According to optB88-vdW, CuAgB₂Se₄ (P1̄, #2) has a density of states N(E) averaged over approximately EF ± 0.4 eV of 0.209 states/eV per atom.
According to PET-MAD-S 1.6 (machine-learned potential), L12 Pt₃Cd (+1.6% biaxial strain in the (001) plane) (remark: without LO-TO splitting) has a highest optical phonon frequency at Γ of 185 cm-1.
At the DFT (r2SCAN) level, YFeBC (P4/nmm, #129) shows a CIE 1976 lightness of 73, an a* value of -1, a b* value of 1 and a chroma in the CIE L*a*b* colour space of 1.
According to r²SCAN+U+rVV10, K₄W₂OCl₁₀ (I4/mmm, #139) has an electron effective mass of 9.60 m_e.
At the HSEsol level, a neutral missing I atom in a sheet of BaPbI (24-atom cell) shows a largest local spin magnetic moment μ_spin of 0.068 μ_B.
At the rev-vdW-DF2 level, Re3S3Se2Te (Cm) shows a ΔHf of -0.25 eV per atom.
According to DFT (r2SCAN), Pt₂NbAl (P4/mmm, #123) has a CIE 1976 lightness of 75, an a* value of 3, a b* value of 4 and a chroma in the CIE L*a*b* colour space of 5.
Measurements on Ag3AuSe2 (I4132) find a formation enthalpy of -77 kJ/mol (at 298 K, by galvanic cell measurements). Measurements on Ag3AuSe2 (fischesserite, I4132) find a density of 9.05 g/cm³ (calculated from X-ray cell). At the DFT (r2SCAN) level, Ag₃AuSe₂ (R32, #155) shows a formation energy relative to the convex hull of 34 meV per atom, an E_coh of 2.96 eV per atom, a calculated density of 8.42 g/cc and a formation energy with SOC of -0.107 eV per atom.
According to DFT (r2SCAN), Ag₃Au₅ (Cmmm, #65) has a computed SOC-corrected band gap of 0.00 eV.
According to DFT (r2SCAN), Y₂Rh₃PtGa₄ (P4̄m2, #115) has a bare intraband plasma frequency ħω_p of 4.48 eV, a minimum Drude plasma frequency over polarization directions of 3.63 eV, a lowest-energy plasmon of 13.82 eV, a plasmonic figure of merit −ε′/ε″ at 633 nm of 0.28, an αs (opaque sample) of 37 % and a fraction of daylight transmitted by a 10-nm-thick film of 30 %.
At the r²SCAN+rVV10 level, OsTe2Cl12 (P-1) shows a principal component of the electric field gradient at the tellurium site of -26.0 ×10²¹ V/m² and a (Vxx − Vyy)/Vzz at the Te site of 0.12.
According to r²SCAN+U, ZnCr2(SeO3)4 (Pc) has a formation energy relative to the convex hull of 0.0 meV per atom and a calculated density of 4.36 g/cc.
At the DFT (r2SCAN) level, PtCuZn₂ (Pmmn, #59) shows a bulk modulus B of 159 GPa.
At the r²SCAN+rVV10 level, Cs6PbS4 (P63mc) shows a mean on-site interatomic force constant (IFC) for Cs of 29 N/m, a mean on-site interatomic force constant (IFC) for Pb of 90 N/m and a mean on-site interatomic force constant (IFC) for S of 43 N/m.
According to r²SCAN + spin-orbit coupling, wurtzite GaAs (P63mc) (remark: The undoped crystal's own electrons and holes change the coefficient by 10 μV/K or more up to 10¹⁸ per cm³ at 900 K, and the second set's often at heavier doping and lower temperature too. Those values hang on the gap, and on giving electrons and holes the same relaxation time. r2SCAN usually makes a gap too narrow. HSE06 gives these bands a gap of 1.23 eV) has an intrinsic electrical conductivity divided by the relaxation time at 600 K of 0.00058 ×10¹⁸ per Ω m s and an intrinsic electrical conductivity divided by the relaxation time at 900 K of 0.020 ×10¹⁸ per Ω m s.
At the DFT (r2SCAN) level, VAu₂ (Immm, #71) shows an average spin moment ms per V site including the moments it induces of 2.39 μ_B.